Calculated properties

AlYO3 perovskite
functional: HSE06
bulk modulus in HSE06: 210 GPa
shear modulus in HSE06: 125 GPa
Young's modulus in HSE06: 314 GPa
expt.: bulk modulus 192 GPa

BeMnAlBO6 (P21/c)
functional: HSE06
bulk modulus in HSE06: 241 GPa
shear modulus in HSE06: 165 GPa
Young's modulus in HSE06: 403 GPa
Young's modulus over density: 96.3 GPa cm³/g

Ra3In2O5F2 (I4/mmm)
functional: HSE06
bulk modulus in HSE06: 87 GPa
shear modulus in HSE06: 37 GPa
Young's modulus in HSE06: 97 GPa

chalcopyrite CuGaTe2 (I-42d)
functional: HSE06+D3
bulk modulus in HSE06: 61 GPa
shear modulus in HSE06: 28 GPa
Young's modulus in HSE06: 73 GPa
mean sound speed: 2.387 km/s
shear modulus of the softest plane and direction: 17.6 GPa
expt.: bulk modulus 51.5 GPa (from speeds of sound), Young's modulus 60.4 GPa (chalcopyrite, ultrasound), mean speed of sound 2.364 km/s (polycrystal, 295 K, ultrasonic pulse-echo)